Calculated properties

formula, symmetry, system, theory, remark, formation energy [eV per atom], observed
trigonal Hf3SnSe8, P-3m1, -, r2SCAN+D3(BJ), -, -1.23, -
trigonal RbCaLaBr6, P-31c, -, r2SCAN+rVV10, -, -2.20, -
monoclinic Li3Dy2HoSe6, C2/m, -, r²SCAN, -, -1.96, -
Ti5Ga6, Cmmm, -, PET-MAD-S 1.6 (machine-learned potential), -, -0.46, -
orthorhombic YRhZn2, Cmcm, -, r²SCAN, -, -0.59, -
KNO3 phase IV, Pnma, -, r²SCAN, -, -1.06, "formation enthalpy -494.5 kJ/mol (298.15 K, National Bureau of Standards evaluation of thermochemical measurements)"
CuVF6, P-1, -, r²SCAN, -, -2.66, -
Au2CuSn4, C2/m, -, PET-OMAD-S (machine-learned potential), -, -0.13, -
PtAuIn3, P2/m, -, MACE-MPA-0 (machine-learned potential), -, -0.32, -
Pd2Si0.762As0.238, P-62m, random alloy, r²SCAN, -, -0.61, -
orthorhombic Y5Al2Bi2, Cmce, -, GGA-PBEsol, -, -0.67, -
V2Cu3Ir3, P-6m2, -, DFT-LDA, doubtful: it includes the strain energy of another functional's geometry, -0.20, -
monoclinic Na3TbAc2S6, C2/m, -, r2SCAN+rVV10, -, -2.10, -
rhombohedral BiNi2Te3, R-3m, -, r2SCAN+rVV10, -, -0.17, -
orthorhombic Mo2Co3RhCu2, C222, -, r2SCAN+rVV10, -, 0.14, -
gahnite (zinc aluminate), -, -, rev-vdW-DF2, -, -2.81, formation enthalpy -3.0668 eV/atom (298 K)
monoclinic Sn2Cd3STe4, C2/m, -, GGA-PBEsol, -, -0.30, -
rutile iron(II) fluoride, -, -, GGA-PBE, -, -1.91, formation enthalpy -711.3 kJ/mol (298 K)
tetragonal Sr2Ir4SnAs3, P-4m2, -, r²SCAN, -, -0.59, -
pyrite-type RuS2, Pa-3, -, "MACE-MPA-0 (a learned potential that was trained on PBE), at its own relaxed structure and not DFT's", -, -0.55, formation enthalpy -49.2 kcal/mol (298 K)
CsDyMnS3, Cmcm, -, r2SCAN+rVV10, -, -1.84, -
Ag5AuCu10, Immm, -, r²SCAN, -, 0.09, -
orthorhombic TiZr2Pt, Ama2, -, HSE, -, -0.61, -
TeCl, C2/m, -, r2SCAN+rVV10, -, -0.49, -
Ag3Sn2Si3P6, I-43m, -, r²SCAN, -, -0.17, -
tetragonal AgZn2GaTe4, I-42m, -, HSE06+D3, -, -0.41, -
orthorhombic NaBa2O, Cmme, -, r²SCAN, -, -1.43, -
orthorhombic BeB2C2, Pmmn, -, HSE, -, -0.13, -
MgCd2HgSSe3, Pm, -, SG4, -, -0.59, -
ZrTiAs2, P-6m2, -, GGA-PBEsol, -, -1.10, -
orthorhombic Sn3Hf3C4Ge2, Pmm2, -, r²SCAN, -, 0.12, -
triclinic SnSi4CGe4, P1, -, GGA-PBEsol, -, 0.11, -